hafnon (hafnium orthosilicate), fluorine dopant on an oxygen site | DFT-HSE06 (remark: the host may rearrange around F_O(-1)) | (−1/+1) transition level above the valence band 5.47 eV | (−1/+1) transition level below the conduction band 1.77 eV
CuHg2GaS4 (space group I-4) | Boltzmann equation in the hybrid HSE06 | relative weight of the Wigner coherence term in κ_lat at 300 K (BTE with the HSE06 hybrid functional) 7.27 % | ratio of κL along the most conductive direction to that along the least conductive at 300 K (Boltzmann transport, HSE06) 1.15 | smallest eigenvalue of κ_lat (HSE06, phonon BTE, T = 300 K) 1.28 W/mK | phonon ⟨Γ/ω⟩ at 300 K (HSE06, BTE) 3.60 % | directionally averaged HSE06 κL at 300 K 1.41 W/mK
AgCuCdSiS4 (space group I-4), lithium dopant on a cadmium site, in the growth that favours it most | r2SCAN with HSE06 band edges | formation energy with the Fermi level at midgap 0.04 eV
Ba2SrO3 (space group Immm) | DFT-r2SCAN | shortest Sr–O bond length 2.61 Å | shortest Ba–O bond length 2.70 Å
NaGeP (space group R3m) | DFT-r2SCAN | volume per atom 21.5 A^3/atom
monolayer In2Se3-oct stacked on monolayer MoO3 | r2SCAN+rVV10 (remark: unreliable, as it has next to no gap) | Eb 8.41 meV Å⁻² | interlayer spacing 3.00 Å
CoSi (cobalt monosilicide) (space group Pnma), +1% uniaxial strain along [010], other dimensions held | SevenNet-0 (machine-learned potential) (remark: without LO-TO splitting) | highest phonon wavenumber at q = 0 (without LO–TO splitting) 388 1/cm [measured: unstrained CoSi (B20 cubic, P213): highest zone-centre phonon 423.4 cm⁻¹ (single crystal, 40 K, inelastic neutron scattering)]
Ba2MgGa2P4 (space group C2/m), gadolinium dopant on a barium site | r2SCAN with HSE06 band edges (remark: 4f levels left out) | (0/+1) donor level above the valence band 0.90 eV | (0/+1) donor level below the conduction band 0.01 eV
La2Ir9B6 (space group P6/mmm) | DFT-r2SCAN | resistivity × MFP, worst axis 27.2 ×10⁻¹⁶ Ω m²
CrSnTe4 (space group Imma), 119Sn Mössbauer spectrum | r2SCAN+rVV10 | quadrupole splitting (QS) at the Sn site 0.35 mm/s
Ti4NbRu5 (110) (space group P4/mmm), 6.5 Å film | DFT-HSE06 | DOS within ~0.2 eV of EF 0.507 states/eV per atom
2H-zinc(II) selenide, tellurium dopant on a selenium site, 1 in 18 | TASK | calculated maximum bandgap in the neighbourhood of the Fermi energy 2.761 eV | calculated HOMO-LUMO gap 2.761 eV [measured: undoped ZnSe (wurtzite, P63mc): band gap 2.8 eV (0 K, direct)]